DFT results

According to r2SCAN+D3(BJ), Hf3 S1 Se5 [R3] ((0001) biaxial strain, ε = -1%) has a V/N of 24 A^3/atom.

According to PBEsol, fluorite-type CoSi₂ (-1% strain applied along the [001] axis) has a volumetric mass density of 5.113 g/cc, a mean nearest-neighbour (NN) spacing of 2.298 Å, a shortest Si nearest-neighbour distance of 2.298 Å, a maximum distance from Si to its first-shell neighbors of 2.298 Å and an average lateral strain of 0.377 %. Experimentally, unstrained CoSi2 (cubic, Fm-3m) has a density of 4.94 g/cm³ (theoretical density).

At the r2SCAN+rVV10 level, pyrite-type NiS₂ shows a largest local moment of 1.29 μB, a spontaneous magnetization of 0.00 T and a ferromagnetic stabilization energy relative to the lowest competing magnetic order of -90 meV per magnetic atom. Measurements on it find an ordered moment of 1.17 μB (for Ni).

According to PBEsol, altaite (PbTe) has a static dielectric constant of 193. In the lab, PbTe (Fm-3m) shows a static permittivity of 425 (rock-salt).

At the r2SCAN level, Ag1 F3 [R3̄c] shows a V/N of 15 A^3/atom.

According to LDA, Al1 In1 Sb2 [P4̄m2] has a unit-cell parameter a of 4.454 Å and a c-axis lattice parameter of 6.270 Å.

At the rev-vdW-DF2 level, Rb3I2 [R-3m] shows a V/N of 58 A^3/atom.

According to r2SCAN, As1 Be1 Li1 [F4̄3m] has a magnetization M of 0.0 μB/atom.

At the PBEsol+D3(BJ) level, antifluorite K₂Te shows a V/N of 41 A^3/atom. Experimentally, it has a volume of 46.50 Å³/atom (diffraction).

According to PBE, PrTiO3 [Pnma] has an E_f of -3.1 eV atom⁻¹.

According to r2SCAN, LiAg3O2 [Ibam] has an ε∞ (r2SCAN) of 6.87.

At the PET-OMat-S (machine-learned potential) level, Si1 V1 W1 [F4̄3m] shows a C11 of 122.5 GPa, a C12 of 150.6 GPa and a C44 of 0.74 GPa.

At the rVV10 level, a sheet of Sb2 Sn1 Te4 [R3̄m] (2-layer slab) shows a cleaving energy of 0.4 J m⁻².

According to MACE-MPA-0 (machine-learned potential), Ge1 N1 Na1 O1 [R3m] has a min. optical phonon freq. at Γ (imag. as negative) of 65.13 1/cm.

At the r2SCAN level, the (112) Al1 Ge1 La1 surface [I4₁md] shows a surface formation energy of 0.9 J m⁻².

According to r2SCAN+D4, Al1 I7 Te1 [Pc] has a V/N of 47 A^3/atom. In experiments on it, the volume is 45.50 Å³/atom (diffraction).

According to HSE06, MoSi2-type FeAl₂ has a computed band-gap energy of 0.0 eV.

At the r2SCAN+D4 level, I1 La1 O1 [R3̄m] shows an E_f of -3.0 eV atom⁻¹.

At the r2SCAN level, FeMoN2 [P63/mmc] shows a volumetric mass density of 7.69 g/cc, a cohesive energy of 5.37 eV atom⁻¹ and a DOS at EF of 0.38 per eV per atom.

At the r2SCAN level, zinc-blende BP [F-43m] shows a computed minimum direct energy gap of 3.606 eV. As measured, BP (F-43m) has a smallest direct gap of 4.25 eV (film, photo- and electroreflectance).

At the r2SCAN level, a crystal of GeO₂ with aluminum doping of 10^16 per cm³, thermally annealed at 900 °C following 900 °C growth at anion share 1 under hydrogen at 10^−0.5 bar (remark: hydrogen from H2 or its compound with the anion, whichever gives it the lower chemical potential) shows an EF at 300 K of 0.217 eV, an acceptor level EA of 0.112 eV and a log₁₀(solubility/cm⁻³) of 20.30.

According to PBE, Al5 Sr1 [P6/mmm] has a V/N of 21 A^3/atom.

According to r2SCAN, GaAs containing 10^19.5 Mg atoms/cm³, grown at 550 °C and anion richness 0.3 (0 = anion-poor, 1 = anion-rich) (remark: in holes, at the solubility limit) has a base-10 logarithm of the doping limit per cm³ of 18.49.

According to LDA, a sheet of S1 Ta1 Te1 [R3m] (5-layer slab) has a cleaving energy of 0.3 J m⁻².